{"formula": "Pt2Mo-type VNi2", "sg": "Immm", "xc": "vdW-DF3-opt1", "atomic volume [Å³/atom]": 11.0, "experiment": "volume = 11.57 Å³/atom (diffraction)"}
{"formula": "monoclinic CdSeO₄·H₂O", "sg": "P2₁/c", "xc": "r2SCAN", "average Bader volume per Cd atom [Å^3]": 14.6, "average Bader volume per H atom [Å^3]": 1.6, "average Bader volume per Se atom [Å^3]": 8.3, "average Bader volume per O atom [Å^3]": 15.7}
{"formula": "rock-salt TiN", "sg": "Fm-3m", "case": "+2% biaxial strain in the (111) plane", "xc": "r2SCAN", "electronic DOS in a window of about ±0.2 eV centered on the Fermi energy [states/eV per atom]": 0.425, "Fermi-surface average of v_F [10⁵ m/s]": 6.961, "energy relative to the unstrained structure [meV/atom]": 13.62, "avg. in-plane stress (+ = tension) [GPa]": 11.26}
{"formula": "Ba2HgSn", "sg": "Fm-3m", "xc": "r2SCAN", "stiffness matrix element C11 [GPa]": 51.0, "stiffness matrix element C12 [GPa]": 16.3, "stiffness matrix element C44 [GPa]": 19.9}
{"formula": "orthorhombic As2 Ga2 K2 O7", "sg": "Imm2", "xc": "r2SCAN", "K 3p orbital occupancy per atom": 6.0, "occupied K 3p band center relative to the valence band maximum [eV]": -12.45, "Ga 4s orbital occupancy per atom": 0.5, "occupied Ga 4s band center relative to the valence band maximum [eV]": -6.24, "Ga 4p orbital occupancy per atom": 0.8, "occupied Ga 4p band center relative to the valence band maximum [eV]": -3.87}
{"formula": "tetragonal Be1 Ge1 Te4 Tl2", "sg": "I4̄2m", "xc": "r²SCAN+rVV10", "electron effective mass [mₑ]": 0.53}
{"formula": "orthorhombic P1 S1 Y1", "sg": "Pnma", "case": "As_S, Wyckoff position 4c at (0.49, 0.25, 0.69), growth conditions giving the defect its lowest formation energy", "xc": "r²SCAN with HSE06 band edges", "energy of formation for net charge +1 with the electron chemical potential at the VBM [eV]": 1.30, "energy of formation for net charge 0 with the electron chemical potential at the VBM [eV]": 1.35, "energy of formation for net charge -1 with the electron chemical potential at the VBM [eV]": 1.93}
{"formula": "monoclinic Ba2 K3 O6 Tc1", "sg": "C2/m", "xc": "HSE06", "theoretical E_gap [eV]": 1.65}
{"formula": "monoclinic Bi2 Cs1 Rb1 S4", "sg": "C2", "case": "under +1.2% shear between [100] and [010]", "xc": "r2SCAN", "min. optical phonon freq. at Γ (imag. as negative) [cm⁻¹]": 31.26}
{"formula": "Ti2Pt2In", "sg": "P4/mbm", "xc": "PET-MAD-S 1.6 (machine-learned potential)", "min. optical phonon freq. at Γ (imag. as negative) [cm⁻¹]": 70.68}
{"formula": "hexagonal Al2 Ca1 N2", "sg": "P6₃/mmc", "xc": "r2SCAN", "total magnetic moment per atom [Bohr magnetons per atom]": 0.00}
{"formula": "monoclinic Ag3 P11", "sg": "Cm", "case": "p-type carriers", "xc": "HSE06 + SOC", "maximum power factor divided by relaxation time at 300 K [×10¹⁰ W/(m K² s)]": 2.7, "maximum power factor divided by relaxation time at 600 K [×10¹⁰ W/(m K² s)]": 7.1, "maximum power factor divided by relaxation time at 900 K [×10¹⁰ W/(m K² s)]": 13}